Compound & Space group & Case & Method & Volume [Å³ per atom] & experiment \\
\hline
Ag$_{2}$HgF$_{4}$ & Pbam, no. 55 & - & r2SCAN+rVV10 & 14.7 & - \\
YC$_{6}$ & Pm$\bar{3}$m, no. 221 & - & PET-OMat-S (machine-learned potential) & 9.4 & - \\
Mg$_{3}$ZnO$_{4}$ & Pm$\bar{3}$m, no. 221 & -3% biaxial strain in the (001) plane & rigid-ion Morse (force field) & 9.1 & - \\
Li$_{3}$NdSb$_{2}$ & P$\bar{3}$m1, no. 164 & - & r2SCAN meta-GGA & 22.4 & - \\
Cu3Au-type VIr$_{3}$ & - & - & DFT-LDA & 13.5 & volume = 13.85 Å³/atom (diffraction) \\
NiAs-type scandium monotelluride & - & - & DFT (PBE) & 25.7 & - \\
BiSb$_{3}$Te$_{6}$ & R3m, no. 160 & +2.4% uniaxial strain along [1-100] & PBE+D3(BJ) & 32.2 & - \\
Rb$_{2}$LiAgPo$_{2}$ & P$\bar{4}$m2, no. 115 & - & r2SCAN+rVV10 & 34.2 & - \\
ScInN2 & P3m1 & - & rev-vdW-DF2 & 15.2 & - \\
Ag$_{3}$CuF$_{6}$ & P2$_{1}$/c, no. 14 & - & r2SCAN+rVV10 & 13.1 & - \\
Li$_{4}$MnCl$_{6}$F & I$\bar{4}$m2, no. 119 & - & r2SCAN meta-GGA & 21.5 & - \\
CsCu3O2 & P-3m1 & - & r2SCAN meta-GGA & 21.0 & volume = 21.65 Å³/atom (diffraction) \\